First-principles data

r2SCAN gives CaHfCu4Al2 (P-6m2, no. 187) a resistivity–mean free path product along the worst axis of 38.0 ×10⁻¹⁶ Ω m².

r2SCAN predicts that NaPuO(PO4) (C2/c) has a local magnetic moment on Pu of 3.47 Bohr magnetons.

PBEsol predicts that Li3VO4 (P2/c, no. 13) (lattice fixed to that of Li3NbO4) has a computed lowest direct bandgap of 2.292 eV. Measurements on unstrained Li3VO4 (Pmn21) find an optical gap of 3.87 eV (single crystal, UV-visible transmission edge).

DSH predicts that In3Ga4P6As (R3m, no. 160) (+3% (0001) biaxial strain, out-of-plane dimension fixed) has a computed lowest direct bandgap of 1.241 eV.

an optimally tuned hybrid with spin-orbit coupling gives chalcopyrite CuInS2 a computed band gap of 1.26 eV. As measured, it has a band gap of 1.53 eV (chalcopyrite, 300 K).

r2SCAN predicts that La6AgIn5 (Cmmm, no. 65) has a shortest La–Ag distance of 3.37 Å and a shortest La–In distance of 3.37 Å.

HSE06 gives an iridium vacancy in IrSbP (P21/c, no. 14) (remark: further charges may be stable) an ε(-/0) − Ev of 0.70 eV, an Ec − ε(-/0) of 0.76 eV, an ε(2-/-) − Ev of 0.86 eV and an Ec − ε(2-/-) of 0.60 eV.

r2SCAN predicts that Sc4Ru2PdSn (R-3m, no. 166) has a colour parameter L* of 71, a CIELAB red-green coordinate a* of -2, a yellowness (b*) of 0.00 and a CIELAB chroma C* of 2.

r²SCAN+rVV10 predicts that Ca5PbBr12 (C2/m, no. 12) has a ⟨q_Bader⟩(Ca) of 1.56 e, a ⟨q_Bader⟩(Pb) of 1.19 e and a ⟨q_Bader⟩(Br) of -0.75 e.

B1WC predicts that YAlGeO5 (Pbam, no. 55) has a computed lowest direct bandgap of 5.617 eV.

r2SCAN predicts that BaSr2AlO4F (I4/mcm, no. 140) (T = 600 K) has a lattice component of thermal conductivity (κl) of 1.8 W/(m·K), a κL (isotopically pure) of 1.8 W/(m·K), a phonon thermal conductivity κph in grains of size 100 nm of 1.6 W/(m·K), a thermal diffusivity due to phonons of 0.70 mm²/s, a CV/V of 2.64 MJ/(m³ K) and a heat-capacity-weighted mean anharmonic linewidth relative to frequency (%) of 4.8.

r²SCAN+rVV10 predicts that ZrMo2SnS8 (P2/m) (at 4 GPa) has a lattice parameter a of 5.925 Å, a lattice parameter b of 3.427 Å, a unit cell dimension c of 11.12 Å, a crystal density of 4.841 g/cm^3, an average nearest-neighbor distance ⟨dNN⟩ of 2.472 Å and an average S-site bond length (3 nearest neighbors) of 2.479 Å.